Computed values

Formula; Symmetry; measured; Functional; Remark; Result
AlLuMn; P4₁22; -; r2SCAN meta-GGA; -; "maximum magnetic moment on an individual atom 3.52 μB; saturation magnetic polarisation Js 0.00 T; magnitude of the spin polarization at the Fermi level 0.0 %; lowest energy among non-FM spin configurations, referenced to FM -167 meV per magnetic atom"
CdCl₄Fe; P4̄2c; -; r2SCAN+U; the magnetic order is undecided; "maximum magnetic moment on an individual atom 3.52 μB; saturation magnetic polarisation Js 0.27 T; lowest energy among non-FM spin configurations, referenced to FM 0.0 meV per magnetic atom"
ClGd₂O₄Sc; I4mm; -; r2SCAN meta-GGA; -; "maximum magnetic moment on an individual atom 6.88 μB; saturation magnetic polarisation Js 0.00 T; lowest energy among non-FM spin configurations, referenced to FM -3 meV per magnetic atom"
europium orthoniobate; I4₁/amd; -; r2SCAN meta-GGA; the magnetic order is undecided; "maximum magnetic moment on an individual atom 5.92 μB; saturation magnetic polarisation Js 0.77 T; lowest energy among non-FM spin configurations, referenced to FM 1 meV per magnetic atom"
MnCo2B; I-4; -; r2SCAN meta-GGA; -; "maximum magnetic moment on an individual atom 2.98 μB; saturation magnetic polarisation Js 1.81 T; magnitude of the spin polarization at the Fermi level 38 %; lowest energy among non-FM spin configurations, referenced to FM 22 meV per magnetic atom"
TlNi2RhS4; Fmm2; -; DFT (PBEsol); the magnetic order is undecided; "maximum magnetic moment on an individual atom 0.35 μB; saturation magnetic polarisation Js 0.00 T; magnitude of the spin polarization at the Fermi level 0.0 %; lowest energy among non-FM spin configurations, referenced to FM -1 meV per magnetic atom"
Al3V3O8; R-3m; -; r2SCAN+U; -; "maximum magnetic moment on an individual atom 2.07 μB; saturation magnetic polarisation Js 0.00 T; lowest energy among non-FM spin configurations, referenced to FM -166.2 meV per magnetic atom"
Mn₂NiO₆Ti; R3; -; r2SCAN+U; -; "maximum magnetic moment on an individual atom 4.09 μB; saturation magnetic polarisation Js 0.46 T; lowest energy among non-FM spin configurations, referenced to FM -21 meV per magnetic atom"
FLa₂NO₂; C2/m; -; r2SCAN meta-GGA; -; "maximum magnetic moment on an individual atom 0.23 μB; saturation magnetic polarisation Js 0.00 T; lowest energy among non-FM spin configurations, referenced to FM -51 meV per magnetic atom"
cupric oxide; P4₂/mmc; CuO (C2/c): ordered moment = 0.6 μB (for Cu, approximate); r2SCAN meta-GGA; -; "maximum magnetic moment on an individual atom 0.58 μB; saturation magnetic polarisation Js 0.00 T; lowest energy among non-FM spin configurations, referenced to FM -39 meV per magnetic atom"
GdGeRh₂Si; P4/mmm; -; r2SCAN meta-GGA; -; "maximum magnetic moment on an individual atom 7.17 μB; saturation magnetic polarisation Js 0.01 T; magnitude of the spin polarization at the Fermi level 7 %"
WCo2B3; P21/m; -; r2SCAN meta-GGA; the magnetic order is undecided; "maximum magnetic moment on an individual atom 0.58 μB; saturation magnetic polarisation Js 0.00 T; magnitude of the spin polarization at the Fermi level 0.0 %; lowest energy among non-FM spin configurations, referenced to FM -2 meV per magnetic atom"
CrNiO₃; P1̄; -; r2SCAN+U; -; "maximum magnetic moment on an individual atom 1.69 μB; saturation magnetic polarisation Js 0.00 T"
Cl₃Gd₂N; C2/c; -; DFT (PBE); -; "maximum magnetic moment on an individual atom 6.77 μB; saturation magnetic polarisation Js 0.00 T; lowest energy among non-FM spin configurations, referenced to FM -4 meV per magnetic atom"
NaLaCoO3; P4/mmm; -; r2SCAN+U; -; "maximum magnetic moment on an individual atom 1.81 μB; saturation magnetic polarisation Js 0.15 T; magnitude of the spin polarization at the Fermi level 100 %"
AsKMn₂Te; I4mm; -; r2SCAN+rVV10; -; "maximum magnetic moment on an individual atom 4.01 μB; saturation magnetic polarisation Js 0.00 T; lowest energy among non-FM spin configurations, referenced to FM -402 meV per magnetic atom"
Cu₂MgO₄Tc; C2/c; -; r2SCAN meta-GGA; -; "maximum magnetic moment on an individual atom 1.66 μB; saturation magnetic polarisation Js 0.00 T; lowest energy among non-FM spin configurations, referenced to FM -10 meV per magnetic atom"
CrTcSbO6; P42nm; -; r2SCAN+U; -; "maximum magnetic moment on an individual atom 2.39 μB; saturation magnetic polarisation Js 0.00 T; lowest energy among non-FM spin configurations, referenced to FM -47.4 meV per magnetic atom"
Ti10Sn7; P-31m; -; r2SCAN meta-GGA; -; "maximum magnetic moment on an individual atom 0.63 μB; saturation magnetic polarisation Js 0.00 T; magnitude of the spin polarization at the Fermi level 0.0 %; lowest energy among non-FM spin configurations, referenced to FM -1 meV per magnetic atom"
CaV2O4; Fddd; CaV2O4 (monoclinic distorted CaFe2O4-type, P21/c): ordered moment = 0.97 μB (single crystal, for V, 6 K, single-crystal neutron diffraction); r2SCAN+U; -; "maximum magnetic moment on an individual atom 1.55 μB; saturation magnetic polarisation Js 0.00 T; lowest energy among non-FM spin configurations, referenced to FM -2 meV per magnetic atom"
MnFe4Al2Si; P4/mmm; -; DFT (PBEsol); -; "maximum magnetic moment on an individual atom 2.04 μB; saturation magnetic polarisation Js 0.00 T; magnitude of the spin polarization at the Fermi level 0.0 %; lowest energy among non-FM spin configurations, referenced to FM -51 meV per magnetic atom"
CoPO₄·H₂O; C2/c; -; r2SCAN+U; -; "maximum magnetic moment on an individual atom 3.03 μB; saturation magnetic polarisation Js 0.00 T; lowest energy among non-FM spin configurations, referenced to FM -28.4 meV per magnetic atom"
Cd₄ScZr₃; I4/mmm; -; r2SCAN meta-GGA; the magnetic order is undecided; "maximum magnetic moment on an individual atom 0.49 μB; saturation magnetic polarisation Js 0.00 T; magnitude of the spin polarization at the Fermi level 0.0 %; lowest energy among non-FM spin configurations, referenced to FM -3 meV per magnetic atom"
MnPt2B; C2/m; -; DFT (PBE); -; "maximum magnetic moment on an individual atom 3.51 μB; saturation magnetic polarisation Js 0.00 T; magnitude of the spin polarization at the Fermi level 0.0 %; lowest energy among non-FM spin configurations, referenced to FM -116 meV per magnetic atom"